DFT results

Crystal & Symmetry & System & Functional & Remark & Result & measured \\
\hline
C18H10F3NO6S4 & P-1, triclinic & - & rVV10 & - & lattice constant a 7.883 Å; lattice constant b 8.000 Å; lattice constant c 16.47 Å; density 1.804 g/cm³; mean distance to the nearest neighbour 1.281 Å; shortest distance from F to its first shell of neighbours 1.365 Å & a = 7.893, b = 8.096, c = 16.569 Å (single crystal, 300 K, single-crystal X-ray diffraction, on the paper's own axes) \\
ordered Mg0.5Cd0.5Te & Amm2, orthorhombic & at 300 K & r²SCAN+rVV10 & - & frequency below which heat is carried in 100 nm grains (50%) 31 cm-1; frequency below which heat is carried in 100 nm grains (90%) 73 cm-1 & - \\
Cs2AgGdBr6 & Fm-3m, cubic & - & r²SCAN+rVV10 & - & highest NQR line (Br) 45.5 MHz & - \\
Pt (001) coating on Mg2SiO4 (100) (olivine structure) & - & - & r²SCAN+rVV10 & this method failed a lab check: a work of adhesion's change between two substrates & work of separation 1.08 J/m²; work of adhesion (at most twice the metal's surface energy) 1.08 J/m²; contact angle 125 degrees & - \\
Fe4CoB2P & I4/mcm & - & r2SCAN & - & volume 9 Å³/atom & - \\
LaSiP3 & P21/c & holes & r²SCAN+SOC & The undoped crystal's own electrons and holes change the coefficient by 10 μV/K or more up to 10¹⁸ per cm³ at 900 K, and the second set's often at heavier doping and lower temperature too. Those values hang on the gap, and on giving electrons and holes the same relaxation time. r2SCAN usually makes a gap too narrow. HSE06 gives these bands a gap of 1.27 eV & Seebeck coefficient at 900 K (doping 1e+18 per cm³) 362 μV/K; Seebeck coefficient at 900 K (doping 1e+19 per cm³) 522 μV/K; Seebeck coefficient at 900 K (doping 1e+20 per cm³) 331 μV/K; Seebeck coefficient at 900 K (doping 1e+21 per cm³) 136 μV/K & - \\
Ti3Ni4 & R-3, rhombohedral & - & r2SCAN & - & states at the Fermi level 0.67 per eV per atom & - \\
a-In0.06Ge0.23Se0.71 & - & - & r²SCAN+rVV10 & a learned potential made the glass & electronic dielectric constant 6.45; static dielectric constant 9.83 & - \\
Tl4Ce3InS8 & R-3m, rhombohedral & - & r²SCAN+rVV10 & - & energy of formation -1.4 eV/atom & - \\
Ca3Ga2P4 & Pnnm, orthorhombic & - & r2SCAN & - & field gradient Vzz (Ga) -2.28 ×10²¹ V/m²; field gradient's asymmetry (Ga) 0.58; quadrupole coupling size (Ga) 9.43 MHz; highest NQR line (Ga) 4.97 MHz & - \\
Al2BP2As & P3m1, trigonal & -0.5% biaxial strain in the (10-10) plane & evGW0@r²SCAN & - & theoretical band gap 1.9 eV & - \\
Cu2FeGeS4 & I-4 & - & r2SCAN & - & bulk over shear modulus 2.31; longitudinal sound speed 5.45 km/s; transverse sound speed 2.86 km/s; mean sound speed 3.19 km/s; Debye temperature 360 K; minimum lattice thermal conductivity 0.89 W/(m K) & - \\
MoSeS (molybdenum sulfide selenide) & P-6m2, hexagonal & H at an interstitial site & r²SCAN+rVV10 with HSE06 band edges & - & transition level above valence band (+1/0) 0.93 eV; transition level below conduction band (+1/0) 0.06 eV & - \\
Rb5OIBr2 & Immm, orthorhombic & - & r²SCAN+rVV10 & - & bulk modulus 15 GPa & - \\
Y3Rh2PtZn3 & P-62m, hexagonal & - & r2SCAN & - & states at Fermi level with spin-orbit coupling 0.60 per eV per atom; cohesive energy with spin-orbit coupling 4.41 eV/atom & - \\
InSn & Cmmm, orthorhombic & - & r2SCAN & - & plasma frequency 10.09 eV; rms Fermi velocity 14.7 ×10⁵ m/s; resistivity times mean free path 7.39 ×10⁻¹⁶ Ω m²; lowest plasma frequency 9.54 eV; highest plasma frequency 10.69 eV; resistivity times mean free path along best axis 6.82 ×10⁻¹⁶ Ω m² & - \\
In2Se (indium(I) selenide) & C2/m, monoclinic & on the lattice of In2Te & r²SCAN-L & doubtful & density of states within about 0.2 eV of the Fermi level 0.205 states/eV per atom & - \\
CsNpTiTe5 & Pmma, orthorhombic & - & r²SCAN+rVV10 & - & nearest neighbours (Ti–Te) 2.77 Å; nearest neighbours (Te–Te) 3.07 Å; nearest neighbours (Np–Te) 3.15 Å; nearest neighbours (Cs–Te) 3.92 Å & - \\
IrGa5 & I4/mcm, tetragonal & - & r2SCAN & - & shear modulus 41.5 GPa; Young's modulus 110 GPa; Poisson ratio 0.33; density 8.87 g/cm³; hydrostatic bulk modulus 99.2 GPa; universal anisotropy index 1.4 & - \\
Rb2TmInI6 & R-3, rhombohedral & - & r²SCAN+rVV10 shifted to the HSE06 gap & - & refractive index at long wavelengths 2.02; electronic permittivity 4.06; refractive index at 589 nm 2.12; birefringence at long wavelengths 0.053; birefringence at 589 nm 0.062; Abbe number 12 & - \\
HgMoO4 (mercury(II) molybdate) & C2/c, monoclinic & +2.4% uniaxial strain along [100] & HSE06+BSE & - & binding energy of the lowest direct exciton 0.550 eV; refractive index at 589 nm with excitons 2.428 & - \\
Sc2RuSi2 & P4/mbm, tetragonal & - & r2SCAN & - & wavelength (dip in reflectance) 550 nm; reflectance (dip in reflectance) 45 % & - \\
Hf4GeSe5 & C2/m, monoclinic & - & r2SCAN & - & reflectance (450 nm) 37 %; reflectance (550 nm) 35 %; reflectance (633 nm) 37 %; reflectance (650 nm) 37 % & - \\
Au4In3Sn3 & Cm, monoclinic & - & r2SCAN & - & nearest neighbours (Au–In) 2.78 Å; nearest neighbours (Au–Sn) 2.79 Å & - \\